First-principles data

At the HSEsol level, NbGa (space group Cmcm, no. 63) (-1.5% biaxial strain parallel to (010), zero out-of-plane strain) (remark: without LO-TO splitting) shows an ω_max(Γ) of 330 cm-1. At the PBEsol level, Ti2NiAu (space group P4mm) (+2.4% biaxial strain in the (100) plane) (remark: without LO-TO splitting) shows an ω_max(Γ) of 291 cm-1. According to PBEsol, ordered NaMgAs0.5Sb0.5 (space group P4mm, no. 99) (remark: without LO-TO splitting) has an ω_max(Γ) of 293 cm-1. According to Tersoff (force field), 4H-Ge (remark: without LO-TO splitting) has an ω_max(Γ) of 330 cm-1. As measured, Ge (Fd-3m) has a highest zone-centre phonon of 301 cm⁻¹ (Raman spectroscopy).